Ag2HgCl2Br2 (C2, No. 5) (sheared by +1.12% between the [001] and [010] axes) was studied in r2SCAN, where its strain energy equals 0.052 meV/atom and its shear stress σs equals 0.045 GPa.
TaNb(PO4)3 (R3c) was studied in r2SCAN, where its per-atom electron population of the occupied O(2p) states equals 4.8 and its O 2p-band center vs. VBM (occupied states) equals -6.49 eV.
the cobalt aluminum silicide Co2AlSi2 (P-3m1, No. 164) was studied in r2SCAN, where its mean E_vac for a set of vacancies equals 1.44 eV.
intermetallic TbZn3 (Pnma, No. 62) was studied in r2SCAN, where its dip position in the reflection spectrum equals 480 nm and its dip reflectance equals 52 %.
intermetallic RhPd8Cu2 (C2/m, No. 12) was studied in r2SCAN, where its μ0M equals 0.20 T and its Fermi-level spin polarization equals -11 %.
Within PBEsol, intermetallic CoPtNi (P-6m2, No. 187) is found to have a total magnetic moment per atom of 1.0 μB per atom.
Ga2GeS (I-42d, No. 122) was studied in r2SCAN, where its nearest-neighbour Ga–Ge distance equals 2.41 Å and its nearest-neighbour Ga–S distance equals 2.45 Å.
the tungsten nitride WN (Cm, No. 8) was studied in PBEsol with spin–orbit coupling, where its (1/ρ)(dρ/dT) at 300 K equals 0.45 % per K, its ρ(77 K) equals 3.2 micro-ohm cm, its ρ_wire (8 nm, 300 K, best of three axes) equals 52 micro-ohm cm, its 300 K current-weighted mean free path of conduction electrons equals 16 nm, its transport relaxation time τtr (Drude model, 300 K) equals 35 fs and its electronic part of the thermal conductivity at 300 K derived from the electrical resistivity via the W–F law equals 26 W m⁻¹ K⁻¹.
Within r2SCAN, Ba3ZnSb2O9 (P6_3/mmc, No. 194) is found to have a rate of change of the top mode's frequency with pressure of 7.9 cm-1/GPa, a mode gamma of the highest-energy phonon of 1.21, a minimum mode Grüneisen parameter γ_min (ω ≥ 50 cm-1) of 0.42 and an elastic bulk modulus of 115 GPa.
K2TlPO4 (Imm2) (+1.5% biaxial strain in the (001) plane, other dimensions held) was studied in r2SCAN (remark: doubtful), where its direction-averaged hole mass mh (harmonic mean) equals 1.442 mₑ.
As measured, IrAl (Pm-3m) has a = 2.987 Å and a density of 13.709 g/cm³ (X-ray). B2 IrAl (Pm-3m) was studied in r2SCAN, where its unit-cell edge length a equals 2.994 Å, its calculated density equals 13.56 g/cc, its avg. NN distance rNN equals 2.593 Å, its d_min(Ir–first shell) equals 2.593 Å and its longest Ir bond length in the first coordination shell equals 2.593 Å.
Within r2SCAN with spin–orbit coupling, holes in Cu2GaBS4 (I-4) is found to have a Seebeck coefficient at 900 K and a carrier concentration of 1e+18 cm⁻³ of 802 μV/K, a Seebeck coefficient at 900 K and a carrier concentration of 1e+19 cm⁻³ of 604 μV/K, a Seebeck coefficient at 900 K and a carrier concentration of 1e+20 cm⁻³ of 406 μV/K and a Seebeck coefficient at 900 K and a carrier concentration of 1e+21 cm⁻³ of 214 μV/K.